{"formula": "BaSrGaSi", "sg": "Amm2", "xc": "r²SCAN", "volume [Å³/atom]": 32.0}
{"formula": "Mg3HfZr2Ir3Al3", "sg": "Imm2", "xc": "r²SCAN", "volume [Å³/atom]": 16.5}
{"formula": "rhombohedral CaSn(BO3)2", "sg": "R-3", "experimental value": "volume = 10.96 Å³/atom (diffraction)", "xc": "r²SCAN", "volume [Å³/atom]": 11.0}
{"formula": "orthorhombic Be2ZnSSe2", "sg": "Cmc21", "xc": "PET-MAD-S 1.6 (machine-learned potential)", "volume [Å³/atom]": 17.9}
{"formula": "B2 NiAl", "sg": "Pm-3m", "case": "+2% uniaxial strain along [110]", "experimental value": "unstrained NiAl (Pm-3m): volume = 11.96 Å³/atom (diffraction)", "xc": "HSE06", "volume [Å³/atom]": 11.8}
{"formula": "tetragonal BeGaAlSe4", "sg": "I-4", "xc": "B3LYP+SOC", "volume [Å³/atom]": 23.6}
{"formula": "VMo2N3", "sg": "R32", "xc": "revTPSS", "volume [Å³/atom]": 9.6}
{"formula": "ScAgTe2", "sg": "P-421m", "xc": "LDA", "volume [Å³/atom]": 24.9}
{"formula": "trigonal Ga2TeS", "sg": "P-3m1", "case": "-1.6% axial strain in the [1-100] direction", "xc": "rev-vdW-DF2", "volume [Å³/atom]": 26.0}
{"formula": "hexagonal GdPdZn", "sg": "P-62m", "xc": "r²SCAN", "volume [Å³/atom]": 19.9}
{"formula": "Ba2ThCu2S5", "sg": "C2/m", "experimental value": "volume = 23.49 Å³/atom (100 K, diffraction)", "xc": "HSE06", "volume [Å³/atom]": 24.1}
{"formula": "Ti4C2AsSe", "sg": "P-6m2", "xc": "PBEsol", "volume [Å³/atom]": 13.0}
{"formula": "Ba3YU2O9", "sg": "Cm", "xc": "r2SCAN+U", "volume [Å³/atom]": 17.0}
{"formula": "monoclinic C22H14N2", "sg": "P21/c", "case": "at p = 3 GPa", "experimental value": "C22H14N2 (P21/c) at ambient pressure: volume = 9.59 Å³/atom (293 K, diffraction)", "xc": "HSE06+D3(BJ)", "volume [Å³/atom]": 8.0}
{"formula": "monoclinic CrMo2C2", "sg": "C2/m", "xc": "r2SCAN+rVV10", "volume [Å³/atom]": 11.0}
{"formula": "tetragonal Ca2MoWO8", "sg": "I-4", "case": "1/1 SL", "xc": "PBEsol", "volume [Å³/atom]": 12.8}
{"formula": "hexagonal Ti2Sn", "sg": "P63/mmc", "experimental value": "volume = 17.81 Å³/atom (diffraction)", "xc": "r²SCAN", "volume [Å³/atom]": 18.2}
{"formula": "LiLu2RuO6", "sg": "P21/c", "case": "-1.6% uniaxial strain along [010]", "xc": "HISS", "volume [Å³/atom]": 10.8}
{"formula": "cubic BaWO3", "sg": "Pm-3m", "xc": "PBEsol", "volume [Å³/atom]": 13.0}
{"formula": "trigonal InGaN2", "sg": "P3m1", "xc": "LDA", "volume [Å³/atom]": 13.2}
{"formula": "orthorhombic LaYOs4", "sg": "Pmma", "case": "2/2 SL", "xc": "PBEsol", "volume [Å³/atom]": 18.2}
{"formula": "orthorhombic CoMn3B2", "sg": "Fmm2", "xc": "r2SCAN+rVV10", "volume [Å³/atom]": 9.1}
{"formula": "hexagonal AlB2", "sg": "P6/mmm", "case": "-2% axial strain in the [1-100] direction", "xc": "PET-OMat-S (machine-learned potential)", "volume [Å³/atom]": 8.4}
{"formula": "cubic VMo3", "sg": "Fm-3m", "xc": "PBEsol", "volume [Å³/atom]": 14.7}
{"formula": "monoclinic LiMnI4", "sg": "P2/m", "xc": "r2SCAN+U+rVV10", "volume [Å³/atom]": 31.9}
{"formula": "trigonal TaTeS", "sg": "P-3m1", "xc": "optB86b-vdW", "volume [Å³/atom]": 23.3}
{"formula": "AuAlS2", "sg": "Ibam", "xc": "r2SCAN+rVV10", "volume [Å³/atom]": 21.3}
{"formula": "monoclinic La4Mg3O9", "sg": "Cc", "xc": "r²SCAN", "volume [Å³/atom]": 14.3}
{"formula": "trigonal CaScCu2Pb2", "sg": "P-3m1", "xc": "PET-OMat-S (machine-learned potential)", "volume [Å³/atom]": 22.5}
{"formula": "rhombohedral Ga5Al2P3Sb4", "sg": "R3m", "case": "at p = 4.5 GPa", "xc": "HSE06", "volume [Å³/atom]": 23.7}
{"formula": "rocksalt ThC", "sg": "Fm-3m", "xc": "r2SCAN+rVV10", "volume [Å³/atom]": 19.1}
{"formula": "orthorhombic V2CrRh5", "sg": "Imm2", "xc": "r2SCAN+rVV10", "remark": "doubtful", "volume [Å³/atom]": 13.3}